| crystal | symmetry | functional | result | lab value |
|---|---|---|---|---|
| S2Se2SnZr | Pmn21 | HSE06 | calculated band gap 0.53 eV | - |
| SrTiGeO5 | C2/c | r²SCAN | average volume per atom 12.8 Å^3/atom | SrTiGeO5 (P21/c): volume = 12.75 Å³/atom (diffraction) |